First-principles data

| Crystal | Space group | experiment | Theory | μ_Mn [μB] |
|---|---|---|---|---|
| Co3 Mn1 | Immm | Co0.75Mn0.25 (alloy, Fm-3m): ordered moment = 0.21 μB (for Mn, average moment) | r²SCAN | 3.37 |